Computed values

optPBE-vdW gives monoclinic SrSe2 (C2/m) an atomic volume of 28.8 A^3/atom. optB88-vdW predicts that Pd2Si (P-62m) has an atomic volume of 14.5 A^3/atom. As measured, Pd2Si (P-62m) has a volume of 13.94 Å³/atom (diffraction). HSE06+D3(BJ) predicts that orthorhombic C4H10N2O4 (P2_12_12_1) (at 8 GPa) has an atomic volume of 6.5 A^3/atom. In experiments on C4H10N2O4 (P212121) at ambient pressure, the volume is 8.11 Å³/atom (diffraction). PBEsol gives T-yttrium orthoniobate (+1.5% uniaxial strain along [001]) an atomic volume of 12.2 A^3/atom. As measured, unstrained YNbO4 (C2/c) has a volume of 12.22 Å³/atom (diffraction). HSEsol gives Ga2O3 (Ia-3) an atomic volume of 9.7 A^3/atom. When Ga2O3 (C2/m) is measured, the volume is 10.44 Å³/atom (273 K, diffraction). AM05 gives trigonal Hf2C (P-3m1) an atomic volume of 16.1 A^3/atom. AM05 predicts that cubic CuZn6 (Fm-3m) has an atomic volume of 14.6 A^3/atom. PBEsol predicts that cubic YDS (Fd-3m) (+0.5% uniaxial strain along [110]) has an atomic volume of 10.1 A^3/atom. When unstrained Y2Si2O7 (C2/m) is measured, the volume is 12.91 Å³/atom (100 K, diffraction). r2SCAN predicts that orthorhombic CaAgAs (Pnma) has an atomic volume of 21.6 A^3/atom. Experiment gives CaAgAs (P-62m) a volume of 21.32 Å³/atom (diffraction). PET-OMAD-S (machine-learned potential) predicts that SrCa2In2As4 (P-1) (C2/m order) has an atomic volume of 28.3 A^3/atom. r2SCAN gives tetragonal PdCuZnAl (P4mm) an atomic volume of 13.4 A^3/atom. r²SCAN+rVV10 gives CuInSe2 (P2/m) an atomic volume of 23.9 A^3/atom. When CuInSe2 (I-42d) is measured, the volume is 24.30 Å³/atom (293 K, diffraction). r²SCAN+rVV10 predicts that orthorhombic Sb(SH)S (Pnma) has an atomic volume of 20.2 A^3/atom. r²SCAN+U+rVV10 gives monoclinic LiTlFeCl5 (C2/c) an atomic volume of 26.2 A^3/atom. r2SCAN gives tetragonal SrRhIrSi2 (I-4m2) an atomic volume of 17.9 A^3/atom. PBEsol gives Ba2SnTe3 (P-3m1) an atomic volume of 38.4 A^3/atom. HSE06 predicts that orthorhombic barium metagermanate (P2_12_12_1) has an atomic volume of 17.2 A^3/atom. r2SCAN gives orthorhombic ordered Mg0.5Hg0.5O (Pmmn) an atomic volume of 12.4 A^3/atom. MS-PBEl gives cubic Ca2ScNbO6 (Fm-3m) an atomic volume of 13.2 A^3/atom. rev-vdW-DF2 predicts that CrAs2Se6 (R3) (+2.4% biaxial strain in the (0001) plane) has an atomic volume of 26.8 A^3/atom. r²SCAN+rVV10 predicts that trigonal AcUHfS6 (P-31c) has an atomic volume of 26.9 A^3/atom. r2SCAN predicts that PaAs2 (P4/nmm) has an atomic volume of 21.9 A^3/atom. In experiments on it, the volume is 21.33 Å³/atom (diffraction). r²SCAN+U predicts that orthorhombic RbK2CrO4 (Fmm2) has an atomic volume of 18.3 A^3/atom. r2SCAN gives orthorhombic KAlSeTe (I2_12_12_1) (+2.4% uniaxial strain along [010]) an atomic volume of 32.8 A^3/atom.